First-principles data

At the r²SCAN+U level, V3SbP4O16 [Pm, monoclinic] shows an energy above hull (E_hull) of 86 meV per atom, a crystallographic density Dx of 3.64 g/cm^3 and a formation energy per atom including spin-orbit coupling of -2.373 eV per atom.
At the HISS level, the (11-20) surface of TlCdSbBr6 [P312] (7.1 Å film) shows a surface electron affinity χ of 3.3 eV.
According to r²SCAN+rVV10, Ag3Ge [Pm-3m, cubic] has an electronic density of states near the Fermi level (within about 0.4 eV) of 0.303 states/eV per atom.
According to r²SCAN, AuZrHf [P4/mmm, tetragonal] has a 5d orbital population per Hf atom (occupied states) of 3.0, an occupied Hf 5d band centre relative to EF of -1.91 eV, a 4d orbital population per Zr atom (occupied states) of 3.1, an occupied Zr 4d band centre relative to EF of -1.77 eV, a 5d orbital population per Au atom (occupied states) of 9.5 and an occupied Au 5d band centre relative to EF of -5.34 eV.
According to r²SCAN, GaZn2RhSc4 [R-3m, rhombohedral] has an ε2 at 3 eV excluding the intraband (Drude) term of 14 and an ε2 at 5 eV excluding the intraband (Drude) term of 9.0.
At the r²SCAN level, MAX-phase GaV2N shows a formation energy from the elements of -0.8 eV per atom.
At the PBEsol+DMFT at 600 K with a fixed double counting level, Ti2Fe2La3CaP2N6 [P4mm, tetragonal] (double counting: fixed, bands: pbesol, kelvin: 600) shows a magnetic-ion share of the DMFT DOS at the gap edge where that share is smaller (0 if gapless or if a wide band sets the gap) of 0.00 %.
At the r²SCAN+rVV10 level, AlFeCo2 [Fm-3m, cubic] ((001) in-plane biaxial strain of -1%) shows an electronic density of states near the Fermi level (within about 0.2 eV) of 0.257 states/eV per atom, an average band velocity magnitude at EF of 6.426 10⁵ m/s, a spin polarization around the Fermi energy of 44.98 %, a maximum local spin moment of 2.934 Bohr magnetons, an E_strained − E_unstrained of 2.036 meV per atom and a mean biaxial stress (tension positive) of -3.081 GPa. Measurements on CoFe0.5Al0.5 (Pm-3m) find an ordered moment of 2.68 μB (film, 10 nm, for Fe, 300 K, XMCD sum rules).
According to r²SCAN with HSE06 band edges, a K contact on BP(110) (remark: this method failed a lab check: a barrier's change between two contacts on one III–V crystal; this method failed a lab check: a barrier's change between two nitrides or other such compounds on Si or Ge) has an n-SBH of 1.14 eV and a p-SBH of 0.81 eV.
According to HSE06, double perovskite MnNiBi2O6 [P2_1/c, monoclinic] has a largest absolute integrated magnetization in any Mn atomic sphere of 2.72 Bohr magnetons and a largest absolute integrated magnetization in any Ni atomic sphere of 1.69 Bohr magnetons.
According to r²SCAN+rVV10, C49 ZrSi2(021) on monoclinic Pb2O3(10-1) has a shortest interatomic distance across the interface of 1.60 Å and an interface dipole of 0.25 eV.
According to r²SCAN+rVV10 and r²SCAN, KAsSe2 [Cc, monoclinic] (remark: signs depend on the cell's orientation) has a piezoelectric modulus e31 of 0.03 C/m², a piezoelectric modulus e32 of 0.16 C/m², a piezoelectric modulus e33 of 0.16 C/m² and a piezoelectric modulus e35 of -0.08 C/m².